{"formula": "LiZrTe₂", "sg": "P6₃/mmc", "xc": "r2SCAN meta-GGA", "ΔEf [eV atom⁻¹]": -1.13}
{"formula": "MnFe2Pt2Ni7", "sg": "Pmmm", "xc": "DFT (PBE)", "atomic volume [Å³/atom]": 12.1}
{"formula": "BaMnSbF", "sg": "P4/nmm", "xc": "r2SCAN meta-GGA", "max. atomic moment [μ_B]": 4.19, "μ_0M_s [T]": 0.00, "magnetic energy difference ΔE = E_other − EFM (lowest-energy other order) [meV per magnetic atom]": -318, "measured": "ordered moment = 3.66 μB (tetragonal ZrCuSiAs-type, for Mn, 4 K, neutron powder diffraction)"}
{"formula": "MgHgSeTe", "sg": "R3m", "xc": "r2SCAN meta-GGA", "calculated energy band gap [eV]": 0.66}
{"formula": "WSiC₂", "sg": "P3m1", "xc": "DFT-LDA", "density of states within about 0.2 eV of the Fermi energy [states/eV per atom]": 0.264, "mean Fermi speed [10⁵ m/s]": 4.635}
{"formula": "Pb2MnNbO6", "sg": "P1", "case": "double counting: following, kelvin: 600", "xc": "PBEsol+DMFT at 600 K, paramagnetic", "band gap of the paramagnetic state from DMFT [eV]": 1.9, "largest screened local moment along one axis from paramagnetic DMFT [μ_B]": 3.9, "largest unscreened (instantaneous) local moment along one axis within DMFT [μ_B]": 3.95}
{"formula": "sodium chloride", "sg": "P6₃mc", "case": "with the lattice vectors of AgCl", "xc": "r2SCAN meta-GGA", "calculated lowest direct bandgap [eV]": 5.850, "measured": "unstrained NaCl (Fm-3m): band gap = 9.0 eV"}
{"formula": "GeSiC₂", "sg": "P-4m2", "xc": "PBEsol+D3(BJ)", "ΔEf [eV atom⁻¹]": 0.03}
{"formula": "BiMn₆O₈", "sg": "Fm-3m", "xc": "r2SCAN meta-GGA", "atomic volume [Å³/atom]": 12.0}
{"formula": "PbBe₂P₂", "sg": "P-3m1", "xc": "r2SCAN meta-GGA", "ΔEf [eV atom⁻¹]": -0.17}
{"formula": "KBiO2", "sg": "R-3m", "xc": "MACE-MPA-0 (machine-learned potential)", "Voigt–Reuss–Hill shear modulus [GPa]": 34.23, "modulus of elasticity (Hill average) [GPa]": 87.72, "C11 [GPa]": 128.0, "C12 [GPa]": 45.40, "C13 [GPa]": 38.00, "C33 [GPa]": 106.8}
{"formula": "Pb₂Os(CN)₆", "sg": "P-3", "xc": "r2SCAN+rVV10", "atomic volume [Å³/atom]": 16.6}